When the Sn4Mn4La3 (011) surface [Immm] (La termination above Mn, Sn, Sn and Mn) is calculated with r2SCAN meta-GGA, the surface formation energy is 0.90 J/m^2.
We ran r2SCAN+rVV10 on a-H32N31Si30B7 (ρ = 2.419 g/cm³) (remark: a learned potential made the glass; this method failed its lab check; its conductivities tend to be low) and found that its κ_AF(300 K) is 0.901 W/(m·K) and its heat diffusivity at 300 K is 0.447 mm²/s.
We ran HSE06 hybrid DFT on a cesium atom occupying a barium lattice site (Cs_{Ba}) in Ba2P [Cmce] (substituted fraction x = 1/16) and found that its density of electronic states g(E) within roughly 0.4 eV on either side of the Fermi level is 0.424 states/eV per atom.
We ran r2SCAN+rVV10 shifted to the HSE06 gap on TlMnSbS3 [P21/m] and found that its refractive index extrapolated to infinite wavelength is 2.84, its high-frequency dielectric constant ε_∞ is 8.04, its real refractive index (589 nm) is 3.31, its birefringence Δn at long wavelengths is 0.430, its optical birefringence at 589 nm is 0.524 and its E_onset (direct absorption, α = 1/μm) is 2.13 eV.
When CrMgAgF6 [P-31c] is calculated with r2SCAN + spin-orbit coupling, the magnetocrystalline anisotropy coefficient is 0.041 MJ/m³, the MAE is 0.031 meV per magnetic atom and the spin magnetisation is 0.29 T.
We ran r2SCAN meta-GGA on NaAlP2O7 (sodium aluminium diphosphate) [P21/c] and found that its density-of-states mass of conduction electrons is 0.50 m_0, its effective density of states for electrons at T = 300 K is 9e+18 cm^-3, its splitting between the lowest and second-lowest conduction bands is 1.62 eV, its hole effective mass m_p* is 3.9 m_0, its valence-band density-of-states effective mass is 5.1 m_0 and its 300 K effective density of valence-band states N_V is 2.9e+20 cm^-3.
When Mn5Co3 [P4/mmm] is calculated with r2SCAN meta-GGA, the site magnetic moment (max.) is 3.39 Bohr magnetons, the μ_0M_s is 0.49 T, the magnitude of the spin polarization at the Fermi level is 68 % and the lowest energy among non-FM spin configurations, referenced to FM is -138 meV per magnetic atom.
In experiments on Bi2O3 (P-421c), the volume is 16.91 Å³/atom (diffraction). When Bi2O3 (bismuth oxide) [P-3m1] is calculated with DFT (PBEsol), the average volume per atom is 15.2 A^3/atom.
When Y5Zn2In [I4/mcm] is calculated with r2SCAN meta-GGA, the V_zz at the Zn nucleus is -3.25 ×10²¹ V/m², the asymmetry parameter of the electric field gradient at Zn is 0.89, the absolute value of eQV_zz/h at the zinc nucleus is 9.58 MHz, the highest-frequency Zn NQR line is 2.58 MHz, the V_zz at the In nucleus is -3.36 ×10²¹ V/m² and the asymmetry parameter of the electric field gradient at In is 0.00.
We ran B3PW91 on lithium niobite (LiNbO2) (uniaxially strained by -1.5% along [1-100]) and found that its calculated minimum vertical band gap is 2.762 eV.
We ran r2SCAN meta-GGA on NiCs2As2 [Cmcm] and found that its heat of formation is -0.55 eV per atom.
When mobile electrons in Ag2GeSe2S [Cmc21] is calculated with r2SCAN + spin-orbit coupling (remark: The undoped crystal's own electrons and holes change the coefficient by 10 μV/K or more up to 10¹⁸ per cm³ at 900 K, and the second set's often at heavier doping and lower temperature too. Those values hang on the gap, and on giving electrons and holes the same relaxation time. r2SCAN usually makes a gap too narrow. HSE06 gives these bands a gap of 1.05 eV), the maximum power factor divided by relaxation time at 300 K is 1.4 ×10¹⁰ W/(m K² s), the maximum power factor divided by relaxation time at 600 K is 3.7 ×10¹⁰ W/(m K² s) and the maximum power factor divided by relaxation time at 900 K is 6.5 ×10¹⁰ W/(m K² s).
When CaSn4Te5 [Immm] is calculated with r2SCAN shifted to the HSE06 gap + spin-orbit coupling, the calculated excess of the optical onset over the energy gap is 0.25 eV, the E_onset (direct absorption, α = 10/μm) is 1.06 eV, the direct optical absorption coefficient α at λ = 589 nm is 95 per μm and the maximum theoretical PV efficiency for a 0.5-micrometer-thick absorber (direct absorption only) is 9.4 %.
We ran r2SCAN+rVV10 on LiN2H8B [Cc] and found that its conduction-band effective mass is 2.20 m_0.
When Ag3Ca3SiP2 [P-62m] is calculated with r2SCAN meta-GGA, the D(E_F) is 0.23 per eV per atom.
We ran r2SCAN meta-GGA on AlCu2GeS4 [I-42m] and found that its interband contribution to ε_2 at 0.5 eV is 0.00, its interband contribution to ε_2 at 0.75 eV is 0.43, its interband contribution to ε_2 at 1 eV is 2.5, its interband contribution to ε_2 at 1.25 eV is 3.3, its interband contribution to ε_2 at 1.5 eV is 3.5 and its interband contribution to ε_2 at 2 eV is 3.2.